Ta3Re3SiB2 [P-62m, hexagonal] / DFT-r2SCAN / volume per atom: 13.4 Å³/atom
NaAg2SbTe4 [I-42m, tetragonal] / DFT-PBEsol / volume per atom: 34.3 Å³/atom
hcp Re [P63/mmc], -1.5% biaxial strain in the (10-10) plane / PET-MAD-S 1.6 (machine-learned potential) / volume per atom: 14.4 Å³/atom [measured: unstrained Re (P63/mmc): volume = 14.71 Å³/atom (diffraction)]
CsPd3PbTe2 [R-3m] / DFT-r2SCAN / volume per atom: 32.8 Å³/atom
CuPH [P4/nmm, tetragonal] / DFT-PBEsol / volume per atom: 13.1 Å³/atom
La2Pd7Au3 [R3m, rhombohedral] / r2SCAN+rVV10 / volume per atom: 18.3 Å³/atom
CsCl-type TiOs / DFT-PBEsol / volume per atom: 14.3 Å³/atom [measured: volume = 14.47 Å³/atom (diffraction)]
NiCuSn2 [P-3m1] / DFT-PBEsol / volume per atom: 17.4 Å³/atom
RbMnF3 [P63/mmc, hexagonal] / r2SCAN+U / volume per atom: 15.9 Å³/atom
Na2RaSb2 [I4/mmm] / r2SCAN+rVV10 / volume per atom: 33.4 Å³/atom
Ti2TaRe [I4/mmm, tetragonal] / BEEF-vdW / volume per atom: 16.4 Å³/atom
Al2PSb [P-4m2, tetragonal], -0.75% uniaxial strain along [001] / PET-OMAD-S (machine-learned potential) / volume per atom: 24.4 Å³/atom
Ni5Al4Sn [P4/mmm, tetragonal] / DFT-PBEsol / volume per atom: 12.5 Å³/atom
AgCd [Pm-3m, cubic] / DFT-r2SCAN / volume per atom: 18.7 Å³/atom [measured: volume = 18.46 Å³/atom (diffraction)]
HgTe [F-43m] / DFT-PBE / volume per atom: 36.9 Å³/atom [measured: volume = 33.50 Å³/atom (diffraction)]
GaBP2 [P3m1, trigonal] / DFT-PBEsol / volume per atom: 15.6 Å³/atom